Bismuth-site lutetium (LuBi) (site 2 of 2) in β-BiO₄Ta (1 out of 4) was studied in HSE06, where its calculated largest Eg near the Fermi energy equals 4.329 eV and its calculated energy gap between occupied and unoccupied states equals 4.329 eV. Measurements on undoped BiO4Ta (P-1) find a band gap of 2.77 eV (powder, UV-visible diffuse reflectance).
A neutral cadmium vacancy defect (VCd) (site 1 of 2) in ordered Cd₀.₄Zn₀.₆S (Cm) (calculated in a cell of 30 atoms) was studied in HISS, where its calculated largest Eg near the Fermi energy equals 2.378 eV, its calculated energy gap between occupied and unoccupied states equals 0.307 eV, its total magnetization of the cell equals 2 μB and its maximum local spin moment equals 0.514 μB.